Computed values

When H_i in benitoite-type BaSi4O9 (in the growth that favours it most) is calculated with r²SCAN with HSE06 band edges, the formation energy (charge +1, Fermi level at VBM) is -1.57 eV, the formation energy (charge 0, Fermi level at VBM) is 2.97 eV and the formation energy (charge -1, Fermi level at VBM) is 6.61 eV.
As measured, CdGa2Se4 (I-4) has a band gap of 2.47 eV (powder, 295 K, diffuse reflectance). We ran hybrid DFT (HSE06) on defect chalcopyrite CdGa2Se4 [I-4] and found that its calculated bandgap is 2.44 eV.
When C9H15NOS [P-1] is calculated with r²SCAN+rVV10, the average QTAIM atomic volume of C is 9.5 Å³, the average QTAIM atomic volume of H is 6.1 Å³, the average QTAIM atomic volume of O is 15.4 Å³, the average QTAIM atomic volume of N is 9.8 Å³ and the average QTAIM atomic volume of S is 25.5 Å³.
When In_Zn in Zn3P2S8 [P-4n2] (site 4h at 0 0.5 0.02) is calculated with DD-RSH-CAM (remark: further charges may be stable), the trap level E_t − E_v (+/-) is 2.93 eV and the trap depth E_c − E_t (+/-) is 1.13 eV.
We ran r²SCAN+rVV10 shifted to the HSE06 gap on ordered CaTe0.5S0.5 [R-3m] and found that its long-wavelength index of refraction is 2.33, its clamped-ion dielectric permittivity ε(∞) is 5.41, its n at 589 nm is 2.47, its zero-frequency electronic birefringence Δn(0) is 0.005, its birefringence at 589 nm is 0.008 and its direct absorption onset at α = 1 μm⁻¹ is 3.11 eV.
We ran r²SCAN+U+rVV10 on CsNaCoBr4 [P2_1/m] and found that its E_hull is 36 meV/atom and its D_calc is 3.90 g/cc.
Experiment gives unstrained NbCo2 (Fd-3m) a volume of 12.95 Å³/atom (diffraction). When C15 NbCo2 [Fd-3m] (+2% biaxial strain in the (001) plane) is calculated with DFT (PBEsol), the average volume per atom is 12.5 Å^3/atom.
When BaSn(BO3)2 [R-3] is calculated with DFT (r2SCAN), the C15 is -15.9 GPa.
We ran r²SCAN+rVV10 on YAsTe [Pnma] and found that its formation enthalpy is -1.39 eV per atom.
We ran DFT (r2SCAN) on PdPt4 [Immm] and found that its minimum Pt–Pt interatomic distance is 2.76 Å and its minimum Pd–Pd interatomic distance is 2.78 Å.
We ran r²SCAN+rVV10 on Fe(110) covered by ZrGe2(001) and found that its work of separation (WoS) is 3.10 J m⁻², its shortest nearest-neighbour distance across the interface is 2.27 Å and its contact potential difference Φ(ZrGe2) − Φ(Fe) is -0.684 eV.
We ran r²SCAN+rVV10 on La4SiBiTe2 [P2/m] and found that its C11 is 96.2 GPa, its C12 is 29.6 GPa, its C13 is 43.6 GPa, its C22 is 100 GPa, its C23 is 44.4 GPa and its C33 is 86.1 GPa.
When Sc3Ag2Al [Cmmm] is calculated with DFT (r2SCAN) (remark: metallic, and in good metals electrons carry most of the heat), the Pugh's ductility index (B/G) is 2.34, the speed of sound (longitudinal) is 5.08 km/s, the shear wave velocity is 2.65 km/s, the average elastic wave velocity v_m is 2.97 km/s, the Debye temperature θ_D is 326 K and the κ_min is 0.79 W m⁻¹ K⁻¹.
We ran r²SCAN+U on La4Ni3O10 [I4/mmm] and found that its NN Ni–O separation is 1.90 Å and its NN La–O separation is 2.38 Å.
When SrBi2S4 [R-3m] is calculated with r²SCAN + spin-orbit coupling, the magnitude of the valence-band spin splitting is 0.00 meV, the valence-band spin-splitting strength α_v is 0.00 eV Å, the conduction-electron spin splitting is 0.00 meV and the SOC-induced spin-splitting parameter α (conduction band) is 0.00 eV Å.
We ran DFT (r2SCAN) on Sc5ZrAg4 [P4/mmm] and found that its interband contribution to ε_2 at 0.5 eV is 67, its interband contribution to ε_2 at 0.75 eV is 47, its interband contribution to ε_2 at 1 eV is 25, its interband contribution to ε_2 at 1.25 eV is 16, its interband contribution to ε_2 at 1.5 eV is 12 and its interband contribution to ε_2 at 2 eV is 9.5.